Simulation summary

Formula & Space group & Case & Theory & Remark & Result & experimental value \\
\hline
CaGeN₂ & R3̄m, No. 166 & - & DFT-r2SCAN & - & mass per unit volume 5.21 g/cm3; E_compound − E_competing phases 309 meV atom⁻¹; crystal binding energy relative to isolated atoms 4.38 eV per atom & - \\
MgZn₂Se₃ & I4̄m2, No. 119 & - & DFT-PBEsol & - & lowest optical phonon frequency at Γ (imaginary shown as negative) 61.69 1/cm; mean clamped-ion dielectric constant 6.377; direction-averaged lattice contribution to the thermal conductivity at 300 K 12.06 W/(m K); in-plane (⊥ c) lattice thermal conductivity at 300 K 13.45 W/(m K); lattice thermal conductivity (κ_xx + κ_yy + κ_zz)/3 at 300 K with one isotope per element 12.56 W/(m K); n_avg (long-wavelength limit, mean over directions) 2.525 & MgZn2Se3 (alloy, P63mc): thermal conductivity 2.287 W/(m K) (295 K, photopyroelectric calorimetry) \\
Mn₃Rh₄Bi & Im3̄m, No. 229 & - & r2SCAN+rVV10 & - & ΔH_f -0.34 eV per atom & - \\
LuInO₃ & R3̄, No. 148 & - & DFT-PBEsol & - & mass per unit volume 8.56 g/cm3 & LuInO3 (P63cm): density 8.3 g/cm³ \\
rock-salt NaCl & Fm3̄m, No. 225 & (0 0 1) slab, 5.6 Å thick layer & DFT-PBEsol & - & surface ionization energy 6.81 eV & NaCl (Fm-3m): surface ionisation energy 8.54 eV (photoelectric threshold) \\
TiSeCl & P2₁/m, No. 11 & - & r2SCAN+rVV10 & - & maximum atomic magnetic moment μ_max 0.71 μ_B; saturation magnetic polarisation J_s 0.00 T; spin polarization ratio at the Fermi energy (absolute value) 0.0 %; lowest energy among non-FM spin configurations, referenced to FM -24 meV per magnetic atom & - \\
KLaTi2O6 & Pmm2 & - & DFT-HSE06 & - & calculated bandgap energy 3.35 eV & - \\
Ti₃Fe₄Pd₂Ga₃ & P3̄m1, No. 164 & double counting: fixed, kelvin: 600 & PBEsol+DMFT at 600 K with a fixed double counting & - & magnetic-ion character at the poorer band edge in DMFT, set to 0 if gapless or if a wide band determines the gap 0.0 % & - \\
Al₂GeAs₂Te & R3m, No. 160 & - & DFT-r2SCAN & - & mass per unit volume 4.56 g/cm3; E_compound − E_competing phases 131 meV atom⁻¹; crystal binding energy relative to isolated atoms 3.50 eV per atom & - \\
AlGa₂PAs₂ & Imm2, No. 44 & - & GW (G0W0 from PBE) & - & calculated bandgap energy 1.94 eV & - \\
Na3NbO4 & P2/c & no spin & DFT-r2SCAN & - & mass per unit volume 3.90 g/cm3; crystal binding energy relative to isolated atoms 5.06 eV per atom & Na3NbO4 (monoclinic, C2/m): density 3.84 g/cm³ \\
delta-titanium dihydride & - & - & DFT-r2SCAN & - & density of states N(E) averaged over approximately E_F ± 0.2 eV 0.553 states/eV per atom; mean Fermi velocity ⟨v_F⟩ 1.975 10⁵ m/s; intraband plasma frequency ω_p (isotropic average) 2.959 eV; ρ_0λ averaged over transport directions 10.83 10⁻¹⁶ Ω m² & - \\
AlBP₂ & P3m1, No. 156 & uniaxial strain ε = -1.5% along [11̄00] & DFT-PBEsol & - & polycrystalline shear wave velocity 5.244 km/s; Debye characteristic temperature from elastic data 692.2 K & - \\
LaPdAs & P6₃/mmc, No. 194 & - & DFT-PBEsol & - & calculated bandgap energy 0.00 eV & - \\
tin(II) fluoride & P4₂/mnm, No. 136 & - & DFT-PBE & - & calculated E_g^dir 2.794 eV & - \\
rubidium dititanate & C2/c, No. 15 & - & r2SCAN+U & - & net magnetization 0.00 μB per atom & - \\
ZrOsP & P-62m & - & DFT-r2SCAN & - & mass per unit volume 11.27 g/cm3; E_compound − E_competing phases 26 meV atom⁻¹; crystal binding energy relative to isolated atoms 6.74 eV per atom; density of states at the Fermi energy 0.67 per eV per atom & - \\
RuRhAs₂ & Pmn2₁, No. 31 & - & anisotropic Eliashberg theory in r2SCAN & - & superconducting transition temperature from anisotropic Eliashberg theory with the r2SCAN functional 1.2 K & - \\
La₂Co₃Te & R3̄m, No. 166 & - & DFT-r2SCAN & - & atomic volume 24.9 Å^3/atom & - \\
Sr₃Co₂IrO₉ & Cm, No. 8 & - & r2SCAN+U & - & mass per unit volume 6.56 g/cm3; E_compound − E_competing phases 44 meV atom⁻¹ & - \\
Sn₂GeSe₆ & P3̄1m, No. 162 & ultrathin sheet, number of layers: 2 & LAK & - & calculated bandgap energy 0.88 eV & - \\
hexagonal close-packed zinc & - & biaxially strained by +1.5% in the (112̄0) plane & PET-MAD-S 1.6 (machine-learned potential) & doubtful: it relaxed to a cell whose proportions differ from the given one's by over 8% & atomic volume 15.5 Å^3/atom & unstrained Zn (P63/mmc): volume 15.21 Å³/atom (diffraction) \\
Cs2ZrF6 & P-3m1 & - & r2SCAN0 & - & ΔH_f -3.78 eV per atom & - \\
GeSb₄Te₄ & P3̄m1, No. 164 & - & r2SCAN+rVV10 & - & ⟨σ_abs⟩/V over the 400–700 nm band for a small sphere in H₂O 6.9 μm² per μm³ & - \\
Rb2W4O13 & P-3 & no spin & DFT-r2SCAN & - & calculated bandgap energy 2.39 eV & - \\
Ag₃Sn & Pm3̄m, No. 221 & - & DFT-PBEsol & - & atomic volume 18.2 Å^3/atom & Ag3Sn (Pmmn): volume 18.49 Å³/atom (diffraction) \\
BaPdP & P6̄m2, No. 187 & wavelength: 633, thickness: 10 & r2SCAN, for the best-conducting or the mean polarisation & - & lowest plasmon energy for the electric field along the most conductive direction or averaged over directions 3.05 eV; photon energy at which the imaginary part of the interband dielectric function reaches 1 (highest-conductivity polarization or polarization average) 0.56 eV & - \\
O in a 8 µm thick Si layer doped to 3 × 10¹⁴ cm⁻³ & - & - & VASP (PBE, full mesh) & - & energy of the first level measured from the valence-band edge 0.900 eV; E_CBM − E(last level) 0.254 eV; log10 of the dark current density -19.1 A/cm² & - \\
B2 PdAl & Pm3̄m, No. 221 & - & r2SCAN+rVV10 & - & ΔH_f -0.89 eV per atom & PdAl (phase not stated): formation enthalpy -180 kJ/mol \\
MgMnCl4 & Fdd2 & - & r2SCAN+U & - & calculated lowest direct bandgap 4.65 eV & - \\
CaPtBi & F4̄3m, No. 216 & (1 1 0) slab & r2SCAN+rVV10 & - & surface energy per unit area 0.90 J/m^2 & - \\
KBiOSe & P4/nmm, No. 129 & - & DFT-HSE06 & - & net magnetization 0.00 μB per atom & - \\